Calculated properties

Q: What does r2SCAN+rVV10 give for NaBi2SbO6 [Pbcn] (no spin)?
A: The calculated minimum direct band gap is 3.45 eV.

Task: estimate the HSE06 result for LiAcRuH6 [P-6m2, no. 187].
Answer: calculated minimum direct band gap 1.34 eV, calculated fundamental gap including spin–orbit effects 0.89 eV and calculated SOC-corrected minimum direct gap 1.28 eV

Q: What does HSE06 give for MnFe3Sn2(PO4)6 [R3, no. 146]?
A: The calculated minimum direct band gap is 1.32 eV and the calculated fundamental gap including spin–orbit effects is 1.24 eV.

Task: estimate the HSE06 result for Rb2NaFeF6 [Fm-3m].
Answer: calculated minimum direct band gap 5.30 eV

Q: What does HSE06 give for beta-Zn2V2O7 [C2/m]?
A: The calculated minimum direct band gap is 3.80 eV.

Task: estimate the HSE06 result for Ba2AlAsSe5 [Pnma, no. 62].
Answer: calculated minimum direct band gap 2.98 eV and calculated fundamental gap including spin–orbit effects 2.83 eV

Q: What does HSE06 give for ZrWMoO8 [P3m1, no. 156]?
A: The calculated minimum direct band gap is 4.78 eV, the calculated fundamental gap including spin–orbit effects is 4.71 eV and the calculated SOC-corrected minimum direct gap is 4.71 eV.

Task: estimate the HSE06 result for C9H9NO3 [P-1, no. 2].
Answer: calculated minimum direct band gap 2.53 eV and calculated fundamental gap including spin–orbit effects 2.50 eV

Task: estimate the r²SCAN result for Cs3NdSb2O6 [P-3m1, no. 164] (remark: 4f levels left out).
Answer: calculated minimum direct band gap 3.28 eV, calculated fundamental gap including spin–orbit effects 3.23 eV and calculated SOC-corrected minimum direct gap 3.23 eV

Task: estimate the r2SCAN+rVV10 result for C12H14O7 [P21].
Answer: calculated minimum direct band gap 4.27 eV

Q: What does HSE06 give for RbHgPuS3 [Cmcm, no. 63]?
A: The calculated minimum direct band gap is 1.95 eV.

Q: What does HSE06 give for TlBa2AcF8 [I-4m2, no. 119]?
A: The calculated minimum direct band gap is 6.45 eV, the calculated fundamental gap including spin–orbit effects is 6.07 eV and the calculated SOC-corrected minimum direct gap is 6.18 eV.

Task: estimate the HSE06 result for KNa3Zr2Se6 [C2/m, no. 12].
Answer: calculated minimum direct band gap 2.50 eV, calculated fundamental gap including spin–orbit effects 2.19 eV and calculated SOC-corrected minimum direct gap 2.44 eV

Q: What does HSE06 give for LiHgSCl [R3m]?
A: The calculated minimum direct band gap is 1.46 eV, the calculated fundamental gap including spin–orbit effects is 1.45 eV and the calculated SOC-corrected minimum direct gap is 1.45 eV.

Task: estimate the HSE06 result for Pd2P2O7 [C2/c, no. 15].
Answer: calculated minimum direct band gap 2.96 eV and calculated fundamental gap including spin–orbit effects 2.84 eV

Experiment gives Zn2TaN3 (alloy, P63mc) a band gap of 2.4 eV (film, UV-Vis absorption).
Q: What does GW (G0W0 from r2SCAN) give for Zn2TaN3 [Cmc21]?
A: The calculated minimum direct band gap is 3.72 eV, the QP weight at the VBM is 0.77, the quasiparticle weight at the conduction band minimum is 0.80, the calculated fundamental gap including spin–orbit effects is 3.60 eV and the calculated SOC-corrected minimum direct gap is 3.69 eV.

Q: What does HSE06 give for CuS3O9 [Cc, no. 9]?
A: The calculated minimum direct band gap is 3.95 eV.

Q: What does HSE06 give for BeSnP2 [I-42d, no. 122]?
A: The calculated minimum direct band gap is 1.73 eV and the calculated fundamental gap including spin–orbit effects is 1.58 eV.

Q: What does HSE06 give for Tl2Te3O7 [P-1, no. 2]?
A: The calculated minimum direct band gap is 3.77 eV.

Task: estimate the HSE06 result for CsLiNd2S4 [Cmcm, no. 63] (remark: 4f levels left out).
Answer: calculated minimum direct band gap 2.71 eV

Experimentally, LiGaTe2 (chalcopyrite, I-42d) has a band gap of 2.31 eV.
Q: What does r2SCAN+rVV10 give for LiGaTe2 [P3m1]?
A: The calculated minimum direct band gap is 0.05 eV.

Task: estimate the HSE06 result for La3NiSiS7 [P1, no. 1].
Answer: calculated minimum direct band gap 2.23 eV

Task: estimate the HSE06 result for CsKTeF6 [P3].
Answer: calculated minimum direct band gap 6.32 eV, calculated fundamental gap including spin–orbit effects 6.06 eV and calculated SOC-corrected minimum direct gap 6.19 eV

Q: What does HSE06 give for HfNbO4 [P2_1/c, no. 14]?
A: The calculated minimum direct band gap is 1.45 eV.